compound	symmetry	case	theory	remark	result	experimental value
ordered Cs0.25Na0.75I	Pm-3m	-	PET-OMAD-S (machine-learned potential)	-	elastic-constant Debye temperature TD 128.0 K	-
NiAs-type PdTe	-	+1.5% biaxial strain in the (0001) plane, other dimensions held	GGA-PBEsol	-	avg. NN distance rNN 2.810 angstrom; shortest center-to-vertex distance in the Te coordination polyhedron 2.812 angstrom; longest Te–X distance (X = first-shell neighbor) 2.812 angstrom	-
AlLi2	Cmcm	-	r²SCAN	-	heat of formation -0.17 eV atom⁻¹	-
O6SeTe	R-3	-	r²SCAN	-	atomic volume 10.4 Å^3/atom	-
CrMoO4	I41md	-	r²SCAN	-	maximum magnetic moment on an individual atom 2.39 μ_B; μ_0M_s 0.74 T; E(lowest non-FM order) − E(FM) 5 meV per magnetic atom	-
ordered Mg0.5Hg0.5Se	R3m	-1% biaxial strain in the (10-10) plane	GGA-PBEsol	-	strain energy 1.082 meV per atom; average in-plane stress (σxx + σyy)/2 (tensile > 0) -0.611 GPa	-
CdTeZr2	Fm-3m	-	r2SCAN+rVV10, for the best-conducting or the mean polarisation	-	ħω_p of the lowest plasmon (most conductive polarisation or polarisation average) 16.96 eV	-
AlLa3S6	Pnn2	-	r2SCAN, for one domain at 0 K	-	magnitude of d33 along [001] 35.5 pC/N	-
Fe3O12PdSm4	P-1	-	r²SCAN	4f moments left out	maximum magnetic moment on an individual atom 3.79 μ_B; μ_0M_s 0.20 T; absolute spin polarisation at the Fermi level 100 %; E(lowest non-FM order) − E(FM) -172 meV per magnetic atom	-
HfRe	Pm-3m	-	r²SCAN	-	crystal density 17.45 g/cm³; signed distance to the hull of all other phases (positive above) 16 meV per atom; cohesive energy (E_coh) 7.29 eV atom⁻¹; N(EF) 0.66 per eV per atom	-
LiZnP	F-43m	-	PET-MAD-S 1.6 (machine-learned potential)	-	atomic volume 15.5 Å^3/atom	volume = 16.08 Å³/atom (diffraction)
CuS	P63/mmc	-	r²SCAN	-	density of states within about 0.2 eV of the Fermi energy 0.692 states/eV per atom; mean Fermi velocity ⟨vF⟩ 4.689 10⁵ m/s; intraband plasma frequency ωp (isotropic average) 5.740 eV; in-plane Drude plasma frequency 4.788 eV; ωp ∥ c 7.281 eV; direction-averaged resistivity scaling figure of merit (ρ0λ) 7.889 10⁻¹⁶ Ω m²	-
WRuSn	F-43m	-	r2SCAN+rVV10	-	computed E_gap 0.00 eV	-
NbP2	C2/m	-	r²SCAN	-	atomic volume 16.1 Å^3/atom	-
cubic perovskite CaFeO3	Pm-3m	-	r²SCAN	-	maximum magnetic moment on an individual atom 3.05 μ_B; μ_0M_s 0.84 T; absolute spin polarisation at the Fermi level 11 %; E(lowest non-FM order) − E(FM) 72 meV per magnetic atom	CaFeO3 (Pnma): ordered moment = 3.5 μB (for Fe, the larger of two Fe moments, in a spiral model, at 15 K, by neutron diffraction, on a powder)
TiSiC2	P-4m2	-	r²SCAN	-	harmonic mean of the directional hole effective masses 0.738 m_e	-